Simulation summary

According to HSEsol, beta-GaS has a C33 of 10.1 GPa, a C44 of 3.7 GPa and a C66 of 45.2 GPa. In experiments on GaS (P63/mmc), the C33 is 36.4 GPa (β, neutron scattering), the C44 is 9.96 GPa and the C66 is 44.3 GPa (Brillouin scattering by Polian et al.).

At the DFT (r2SCAN) level, monoclinic ordered Mo0.75W0.25Pt2 [C2/m, no. 12] shows an average distance from W to its 12 nearest neighbors of 2.773 Å and an average distance from Mo to its 12 nearest neighbors of 2.774 Å.

At the DFT (r2SCAN) level, tetragonal TiZr4Hf2Sc [P4/mmm, no. 123] shows a density of states at the Fermi energy including spin-orbit interaction of 1.53 per eV per atom and an E_coh with spin-orbit coupling of 5.29 eV per atom.

According to DFT (r2SCAN), orthorhombic In4Sr [Cmcm, no. 63] has a reflectance at 450 nm of 75 %, a reflectance at 550 nm of 74 %, a reflectance at 633 nm of 76 % and a reflectance at 650 nm of 77 %.

According to DFT (r2SCAN), rhombohedral ZrSi3CGe3 [R3m, no. 160] (remark: without LO-TO splitting) has a maximum zone-center phonon frequency (no LO-TO splitting) of 693 cm^-1.

According to r2SCAN with HSE06 band edges, Ta3Cr/Al2O3 (remark: a learned potential made the glass; doubtful) has a hole barrier height of 4.618 eV.

According to DFT (r2SCAN), Rh2VAl [I4/mmm] has a volume-normalized absorption cross section of a small nanosphere in water (400–700 nm) of 10 μm²/μm³ and a volume-normalized absorption cross section of a small nanosphere in water (700–1350 nm) of 4.8 μm²/μm³.

At the DFT (r2SCAN) level, orthorhombic Al5PdNiCa [Imm2, no. 44] shows a shear modulus G of 50.2 GPa, an elastic modulus (E) of 127 GPa, a Poisson's ratio (μ) of 0.26, a ρ of 4.05 g cm⁻³, a modulus of hydrostatic compression of 88.0 GPa and an A^U of 0.17.

According to hybrid DFT (HSE06), FrNaCdS2 [I-4m2] has a calculated Eg^dir of 2.57 eV, a calculated Eg^SOC of 2.53 eV and a calculated lowest direct bandgap including spin-orbit interaction of 2.53 eV.

According to HSEsol+SOC, orthorhombic CdPd3 [Pmm2, no. 25] has a volume of 15.4 Å^3/atom.

At the DFT (r2SCAN) level, Ba2Sr8Pd [P-1] shows an elastic modulus c24 of -0.1 GPa, an elastic modulus c25 of 0.1 GPa, an elastic modulus c26 of 0.6 GPa, an elastic modulus c34 of 0.0 GPa, an elastic modulus c35 of 0.3 GPa and an elastic modulus c36 of 2.7 GPa.

According to DFT (r2SCAN), monoclinic Cu2Pt3Ti2 [C2/m, no. 12] has a resistivity × MFP, worst axis of 18.8 ×10⁻¹⁶ Ω m².

According to DFT (r2SCAN), tetragonal Ir4LaBaGe4 [P4/mmm, no. 123] has a bare plasma frequency ωpl of 3.23 eV, an RMS Fermi velocity of 3.81 ×10⁵ m/s, an interconnect figure of merit ρλ of 20.8 ×10⁻¹⁶ Ω m², a minimum unscreened plasma frequency of 2.76 eV, a maximum plasma frequency of 4.01 eV and a product of resistivity and electron mean free path along the most favourable axis of 14.6 ×10⁻¹⁶ Ω m².

At the PBEsol+SOC level, a (110)-oriented tetragonal PtVHf2 surface [P4/mmm, no. 123] (9.2 Å thin film) (remark: doubtful: it includes the strain energy of another functional's geometry) shows a surface energy per unit area of 2.18 J/m2.

According to r2SCAN+rVV10, trigonal Sn2NiTe3 [P3, no. 143] has a volume of 27.7 Å^3/atom.

At the DFT (r2SCAN) level, Ba2ZnF8 [C2/m] shows an electron occupation of the 5p subshell per barium atom of 5.9, a band center ε_5p − E_VBM of occupied Ba states of -8.44 eV, an electron occupation of the 3d subshell per zinc atom of 9.7, a band center ε_3d − E_VBM of occupied Zn states of -4.73 eV, an electron occupation of the 2p subshell per fluorine atom of 5.6 and a band center ε_2p − E_VBM of occupied F states of -1.46 eV.